DFT results

rhombohedral CrNbTaTiW4 (space group R-3m, no. 166), R-3m order with 0% unlike pairs
functional: r²SCAN+rVV10
volume per atom: 15.7 Å^3/atom

orthorhombic MgSnSr (space group Pnma, no. 62), hole transport
functional: HSE06 + SOC
S at carrier concentration 1e+18 cm⁻³ and T = 600 K: -41 μV K⁻¹
S at carrier concentration 1e+19 cm⁻³ and T = 600 K: -21 μV K⁻¹
S at carrier concentration 1e+20 cm⁻³ and T = 600 K: 80 μV K⁻¹
S at carrier concentration 1e+21 cm⁻³ and T = 600 K: 43 μV K⁻¹

monoclinic Au2P2Se6Tl2 (space group C2/m, no. 12), electron transport
functional: HSE06 + SOC
S at carrier concentration 1e+18 cm⁻³ and T = 300 K: -426 μV K⁻¹
S at carrier concentration 1e+19 cm⁻³ and T = 300 K: -240 μV K⁻¹
S at carrier concentration 1e+20 cm⁻³ and T = 300 K: -105 μV K⁻¹
S at carrier concentration 1e+21 cm⁻³ and T = 300 K: -23 μV K⁻¹

Fm-3m Pt (111)/R-3m B6O (0001) junction
functional: r²SCAN+rVV10
minimum atom–atom distance between film and substrate: 2.05 Å
interface dipole: 0.325 eV

orthorhombic silver sesquioxide (Ag2O3) (space group Fdd2, no. 43), silver vacancy defect (Vac_Ag)
functional: r²SCAN with HSE06 band edges
photoluminescence linewidth at 300 K for recombination of a conduction-band electron with the defect in charge state +2: 0.47 eV

MgZnTe2 (space group Pmc21)
functional: r²SCAN+rVV10
energy of the nonpolar reference structure relative to the polar phase: 163 meV/atom

P-3m1 Ba3MgNb2O9 (11-20)/Fm-3m K2PtCl6 (110) junction
functional: r²SCAN+rVV10
interface separation energy: 0.547 J/m^2
minimum atom–atom distance between film and substrate: 2.59 Å
interface dipole: 0.178 eV

FeSbO4 (space group I41md), +2.4% biaxial strain in the (001) plane, other dimensions held
functional: DFT-PBEsol
net magnetization: 0.00 μB per atom

orthorhombic NbSi6W2 (space group C222, no. 21)
functional: DFT-r2SCAN
remark: metallic, and in good metals electrons carry most of the heat
Wiedemann–Franz electronic thermal conductivity at 300 K: 20 W m⁻¹ K⁻¹
B/G: 1.30
longitudinal elastic wave velocity (vl): 7.23 km s⁻¹
shear sound velocity: 4.45 km s⁻¹
average sound velocity: 4.91 km s⁻¹
θD: 611 K
minimum lattice thermal conductivity: 1.6 W m⁻¹ K⁻¹

orthorhombic CuPd5 (space group Cmmm, no. 65)
functional: DFT-r2SCAN
unit-cell parameter a: 3.866 Å
b: 11.64 Å
cell parameter along the c axis: 3.854 Å
crystallographic density Dx: 11.41 g/cm^3
mean nearest-neighbour distance: 2.705 Å
minimum first-shell coordination distance d_min of Cu: 2.704 Å

trigonal Au2InSbSn (space group P3m1, no. 156)
functional: PET-OMat-S (machine-learned potential)
volume per atom: 25.2 Å^3/atom

tetragonal ordered SrTe0.2Se0.8 (space group I4/m, no. 87), at 600 K
functional: r²SCAN+rVV10
phonon thermal conductivity along the a axis: 3.4 W m⁻¹ K⁻¹
lattice thermal conductivity along [010]: 3.4 W m⁻¹ K⁻¹
lattice thermal conductivity along the c axis: 3.7 W m⁻¹ K⁻¹

monoclinic Sr2BiCmO6 (space group P2_1/c, no. 14)
functional: DFT-r2SCAN
density-of-states mass of conduction electrons: 0.56 mₑ
conduction band effective density of states Nc at 300 K: 1.1e+19 per cm³
CB1–CB2 separation within the CBM spin channel: 0.04 eV
hole mass: 2.3 mₑ
valence-band density-of-states effective mass: 3.8 mₑ
Nv at 300 K: 1.9e+20 per cm³

orthorhombic NbNiPtRu (space group Pmmm, no. 47)
functional: DFT-r2SCAN
DOS at EF: 0.38 per eV per atom

tetragonal lithium tetrathioantimonate (Li3SbS4) (space group I-42m, no. 121)
functional: DFT-PBEsol
calculated band-gap energy: 2.12 eV

PuGe2 (space group C2/c), +0.75% uniaxial strain along [001]
functional: DFT-PBEsol
remark: doubtful: the cells may differ in a second way, such as a distortion that only some of them made, so their differences needn't come from the stated change
volume per atom: 20.5 Å^3/atom
lab value: unstrained PuGe2 (I41/amd): volume = 19.36 Å³/atom (diffraction)